DFT results

* lead tetragermanate in No. 188: r2SCAN meta-GGA crystal density 5.507 g/cc, ⟨d_NN⟩ 1.821 Å, lattice constant a 6.662 Å, c-axis length 10.07 Å, average nearest-neighbor distance around Ge (CN = 4) 1.784 Å [experiment: PbGe4O9 (otjisumeite): density 5.77 g/cm³ (single crystal, calculated from X-ray cell)]
* RuVNb₆ in No. 139: r2SCAN meta-GGA zz component of the V electric-field-gradient tensor in its principal axis system -2.68 ×10²¹ V/m², asymmetry parameter of the electric field gradient at V 0.04, absolute value of the nuclear quadrupole coupling constant of vanadium 3.37 MHz, highest V NQR frequency 0.723 MHz, zz component of the Ru electric-field-gradient tensor in its principal axis system -0.74 ×10²¹ V/m², asymmetry parameter of the electric field gradient at Ru 0.05
* RbSb in P212121: r2SCAN meta-GGA E_f -0.6 eV/atom [experiment: formation enthalpy -100 kJ/mol (298.15 K, National Bureau of Standards selected value)]
* MoMgN₂ in No. 166: r2SCAN meta-GGA E_f -0.8 eV/atom
* Sn₂RhLa in No. 63, (001) surface, Sn2RhLa termination above Sn2RhLa: r2SCAN meta-GGA work function 4.0 eV
* CALYO in No. 107: r2SCAN meta-GGA static k value 24 [experiment: CaYAlO4 (I4/mmm): static permittivity 18.9 (ceramic, sintered at 1450 C)]
* anatase TiO2 in I41/amd, interstitial As: r²SCAN with HSE06 band edges (remark: further charges may be stable) (5+/3+) level relative to the valence band maximum 2.90 eV
* bismuth zinc oxyborate in No. 32: BEEF-vdW bulk modulus 87 GPa
* GaCd₂AgS₄ in No. 121, Ga-on-Cd antisite: HSE06 hybrid DFT (1+/0) level relative to the valence band maximum 2.07 eV, (1+/0) level's depth below the conduction band minimum 0.03 eV
* lead(II) oxide in No. 62, -3% (100) biaxial strain, out-of-plane dimension fixed: rVV10 min. optical phonon freq. at Γ (imag. as negative) 12.87 1/cm
* Pb₂Cs₃I₅Br₂ in No. 139: r²SCAN+rVV10 ΔE_hull 66 meV per atom, cohesion energy 2.88 eV/atom, crystal density 4.51 g/cc, formation energy with SOC -1.269 eV/atom
* CoIrZrMg in No. 216, ε_biax = +1.5% in the (110) plane: TPSS density of states N(E) averaged over approximately E_F ± 0.2 eV 0.344 states/eV per atom, avg. Fermi velocity v_F 3.264 10⁵ m/s
* GaLaF₆ in No. 225, hole carriers: r²SCAN with spin–orbit coupling (remark: The holes are so heavy that they may hop rather than move in bands, which the calculation assumes) highest power factor normalised by the relaxation time at 300 K 23 ×10¹⁰ W/(m K² s), highest power factor normalised by the relaxation time at 600 K 26 ×10¹⁰ W/(m K² s), highest power factor normalised by the relaxation time at 900 K 27 ×10¹⁰ W/(m K² s)
* CdS0.6875Te0.3125/InAs on GaSb(110): HSE06 with spin–orbit coupling (remark: this method failed a lab check: barrier for electrons) conduction band discontinuity ΔE_c (positive if higher in InAs) -0.433 eV
* Er3Pd20P6 in Fm-3m: r2SCAN meta-GGA volume per atom 15 Å³ per atom
* Y2MgPd3Ge4 in P-4m2: r2SCAN meta-GGA imaginary part of the dielectric constant due to interband transitions at 0.5 eV 68, imaginary part of the dielectric constant due to interband transitions at 0.75 eV 45, imaginary part of the dielectric constant due to interband transitions at 1 eV 27, imaginary part of the dielectric constant due to interband transitions at 1.25 eV 19, imaginary part of the dielectric constant due to interband transitions at 1.5 eV 17, imaginary part of the dielectric constant due to interband transitions at 2 eV 15
* Pt₃PdSe₈ in No. 166: r²SCAN+rVV10 E_exf 20.3 meV/Å², per-atom exfoliation energy 80 meV per atom, exfoliation energy relative to a lower-energy bulk stacking 23.1 meV/Å²
* ZnTa2O6 in Imm2: r2SCAN meta-GGA centroid of the Zn-projected phonon DOS 168 1/cm, centroid of the Ta-projected phonon DOS 177 1/cm, centroid of the O-projected phonon DOS 447 1/cm
* BiYO₄ in No. 13: r2SCAN meta-GGA incompressibility K 125 GPa
* V2FeCo2 in Cmc21: r2SCAN meta-GGA E_f 0.0 eV/atom
* LaRuSi in P4/nmm: r2SCAN meta-GGA energy of the highest-frequency phonon mode 45 meV
* PtSeTe on PtTe2: HSE06 with r²SCAN's spin-orbit shift calculated band gap of PtTe₂ 0.646 eV, calculated band gap of PtSeTe 1.13 eV
* α-quartz germanium dioxide, Hf substituting for Ge complexed with Si substituting for Ge: PBE0 binding energy E_b (Hf_Ge¹⁺ + Si_Ge⁰ -> (Hf_Ge–Si_Ge)¹⁺, isolated defects minus complex) 0.03 eV, binding energy E_b (Hf_Ge⁰ + Si_Ge⁰ -> (Hf_Ge–Si_Ge)⁰, isolated defects minus complex) 0.08 eV
* AlFeOsTi in No. 216, ε_biax = +3.6% in the (001) plane: DFT (PBEsol) magnetic moment per atom 0.2 μB/atom
* Re₂Pm₅O₁₂ in No. 12: r2SCAN meta-GGA Re spin moment magnitude (with SOC, without 4f moments) 0.52 μB
* Mn₂Ti₃Hf in No. 123: r2SCAN meta-GGA absolute value of the nuclear quadrupole coupling constant of manganese 2.98 MHz, highest Mn NQR frequency 0.894 MHz
* In6GaP7 in R3m: HSE06 hybrid DFT calculated lowest direct band-gap energy E_dir 1.267 eV
* Pu₂CuLiO₂Se₂ in No. 115: r2SCAN meta-GGA Cu 3d orbital occupancy per atom 9.8, Cu 3d-band center vs. VBM (occupied states) -2.77 eV, Pu 6d orbital occupancy per atom 1.3, Pu 6d-band center vs. VBM (occupied states) -4.96 eV, Pu 5f orbital occupancy per atom 5.2, Pu 5f-band center vs. VBM (occupied states) -1.10 eV
* D019 Co₃Mo, (101̄0) surface, 2 Co termination above MoCo: r2SCAN meta-GGA surface energy γ 2.6 J m⁻²
* TaRb₂FrO₄ in No. 121: DFT (PBEsol) (remark: doubtful) harmonic average of the effective mass of holes over crystal directions 5.844 m_0
* PtIrSr₂N₂ in No. 47: MS-B86bl calculated band gap 0.0 eV
* B in place of Si at the interface of CaF2 on Si(111), 1.95×10¹⁴ per cm²: HSE06 hybrid DFT (remark: an idealized interface; this method failed its lab check) ΔE vs. main interface site (Si site, Si interior) -0.02 eV, energy at the substitutional site in the third Si atomic layer relative to the main interface site 0.00 eV